Calculated properties

When TiAu2 (P6/mmm, hexagonal) is calculated with PBEsol, the volume per atom is 16.8 A^3/atom. In experiments on TiAu2 (I4/mmm), the volume is 16.74 Å³/atom (diffraction). We ran r2SCAN on a Cu2Ga2TeSe3(1 1 -1) slab (C2, monoclinic) (top layer GaSe2, then Cu, from the bulk band edges) and found that its valence band maximum below the vacuum level is 5.05 eV.